[HSE] Ga₂O₄Sr (P2₁), substitutional chlorine impurity at the oxygen site (Cl_O), 2a (0.34, 0.49, 0.35): transition level above valence band (+1/-1) = 4.16 eV, transition level below conduction band (+1/-1) = 0.65 eV
[r²SCAN] Ba₂SrZn₃ (P4/mmm): volume = 32 Å³ per atom
[r²SCAN] Mo₅Si₂Ti (P-4m2): elastic constant (C11) = 472 GPa, elastic constant (C12) = 129 GPa, elastic constant (C13) = 136 GPa, elastic constant (C33) = 454 GPa, elastic constant (C44) = 125 GPa, elastic constant (C66) = 118 GPa
[r²SCAN] Cd₃MgTe₄ (I-42m): Frohlich binding (hole) = 20 meV, Frohlich binding (electron) = 9 meV
[r2SCAN+U] Mn₂O₅V (Pnma): magnetic moment = 0.5 μB per atom
[r²SCAN] Al₉Ir₃Sr₂ (C2/c): field gradient Vzz (Sr) = -1.70 ×10²¹ V/m², field gradient's asymmetry (Sr) = 0.41, quadrupole coupling size (Sr) = 12.5 MHz, highest NQR line (Sr) = 2.06 MHz
[r²SCAN] La₃PtSn₃ (C2/m): net spin moment (with spin-orbit coupling) = 0.81 μB per formula unit
[r2SCAN+U] F₆Mg₂V (P4₂/mnm): mean Bader basin volume (Mg) = 4.5 Å³, mean Bader basin volume (V) = 10.4 Å³, mean Bader basin volume (F) = 13.9 Å³
[r²SCAN] Ba₂Cu₂HfS₅ (C2/m): formation energy = -1.7 eV per atom
[r²SCAN] InLa₃MnS₇ (P6₃): hole mass (in the ab plane) = 3.5 m_e, hole mass (along c) = 3.2 m_e
[r²SCAN] double perovskite Ba₂INaO₆: formation energy = -2.0 eV per atom
[r2SCAN+rVV10] AlN(11-20) with a Si₃Ge(112) [diamond structure (110)] overlayer: work of separation = 2.18 J/m², shortest distance across = 1.79 Å, interface dipole = 1.51 eV
[r²SCAN] La4NiIn (C2/c): interband ε2 (0.5 eV) = 85, interband ε2 (0.75 eV) = 60, interband ε2 (1 eV) = 50, interband ε2 (1.25 eV) = 40, interband ε2 (1.5 eV) = 28, interband ε2 (2 eV) = 20
[r²SCAN] UO3 (P212121), at 300 K: lattice thermal conductivity (a) = 3.8 W/(m K), lattice thermal conductivity (b) = 4.0 W/(m K), lattice thermal conductivity (c) = 2.7 W/(m K)
[r²SCAN] MnNiIrGa (I-4m2): quadrupole coupling size (Ni) = 4.18 MHz, highest NQR line (Ni) = 2.09 MHz, field gradient Vzz (Ga) = -0.09 ×10²¹ V/m², field gradient's asymmetry (Ga) = 0.00
[GGA-PBEsol] AsGa₅P₃Sb (R3m): lowest optical phonon at the zone centre (negative if imaginary) = 39.11 cm⁻¹
[GGA-PBEsol] CoIn₂Ni (P3m1): density = 8.607 g/cm³, mean distance to the nearest neighbour = 2.524 Å, lattice constant a = 3.037 Å, lattice constant c = 8.388 Å, mean distance from the Co site to its 12 nearest neighbours = 2.783 Å
[r2SCAN+U] CuMoO2 (R-3m): gain of the lowest order found, collinear or not, over the try's own = 0.0 meV per magnetic atom, gain of a non-collinear order with the crystal held = 1.4 meV per magnetic atom, gain of a non-collinear order over the lowest collinear one = 0.0 meV per magnetic atom, gain of a non-coplanar order over the lowest flat or collinear one = 0.0 meV per magnetic atom, lead of the lowest order, collinear or not, over parallel spins = 38 meV per magnetic atom, magnetisation with spins free to turn = 0.00 T
[r2SCAN with HSE06 band edges] S₂Sn (Fd-3m), sulfur self-interstitial (Sᵢ), Δμ at the growth limit of lowest defect ΔHf (remark: further charges may be stable): formation energy with Fermi level in mid gap = 1.26 eV
[r²SCAN] InNb₃ (Pm-3n), +1% equibiaxial strain in (001): volume = 19 Å³ per atom; vs measured: unstrained InNb3 (Pm-3n): volume 18.64 Å³/atom (diffraction)
[r²SCAN] PbSi7P10 (P1): electrons per atom (filled shells, Pb 6s) = 1.9, band centre from the valence band top (filled shells, Pb 6s) = -6.98 eV, electrons per atom (filled shells, Pb 6p) = 1.7, band centre from the valence band top (filled shells, Pb 6p) = -2.41 eV, electrons per atom (filled shells, Si 3p) = 2.5, electrons per atom (filled shells, P 3p) = 3.7
[r2SCAN+rVV10] LaLiSe₂ (R-3m): electrons per atom (filled shells, La 5d) = 1.8, electrons per atom (filled shells, La 4f) = 0.2, band centre from the valence band top (filled shells, La 4f) = -0.96 eV, electrons per atom (filled shells, Se 4p) = 4.8, band centre from the valence band top (filled shells, Se 4p) = -1.51 eV
[PET-OMat-S (machine-learned potential)] Cr₅N₆Sc (C2/m), at p = 4 GPa: volume = 9 Å³ per atom
[r²SCAN] PtScZn₂ (Fm-3m): interband ε2 (0.5 eV) = 20, interband ε2 (0.75 eV) = 7.7, interband ε2 (1 eV) = 7.9, interband ε2 (1.25 eV) = 10, interband ε2 (1.5 eV) = 13, interband ε2 (2 eV) = 23
[r²SCAN] LuRu₂Sb (Fm-3m): bulk modulus = 185 GPa
[r2SCAN+rVV10] C12H14CaN4O8 (C2/c): energy above hull = 411 meV/atom, cohesive energy = 4.75 eV/atom, density = 1.60 g/cm³
[r²SCAN] Ca2Cu6Ge5 (I4/mmm): elastic constant (C11) = 162 GPa, elastic constant (C12) = 43.6 GPa, elastic constant (C13) = 66.7 GPa, elastic constant (C33) = 165 GPa, elastic constant (C44) = 31.6 GPa, elastic constant (C66) = 26.8 GPa
[HSE06 + SOC] HgMg₂Se₅Zn₂ (I-4m2), electrons in the conduction band: Seebeck coefficient at 600 K (doping 1e+18 per cm³) = -350 μV/K, Seebeck coefficient at 600 K (doping 1e+19 per cm³) = -167 μV/K, Seebeck coefficient at 600 K (doping 1e+20 per cm³) = -48 μV/K
[r²SCAN] Ba₃In₂O₉Os (Immm), 189Os Mössbauer effect: isomer shift against a source of ¹⁸⁹Ir (Os) = -0.77 mm/s
[r²SCAN] In₄NiPd₅ (C2/m), in the NiAu₅In₄ lattice (remark: doubtful): density of states within about 0.2 eV of the Fermi level = 0.425 states/eV per atom
[r²SCAN] NiPdSi₂ (P2₁/m), dilute limit of Ga doping (remark: it replaces Si; with a chemical potential of -0.09 eV for the replaced atom): heat of solution from its element = -0.22 eV
[r²SCAN] Ga₅LaNi₂ (Immm): unscreened plasma energy of free electrons = 5.00 eV, least unscreened plasma energy over polarisations = 4.32 eV, lowest plasmon = 13.94 eV, plasmonic quality −ε1/ε2 at 633 nm = 0.10, sunlight absorbed by an opaque piece = 41 %, daylight through a 10 nm film = 23 %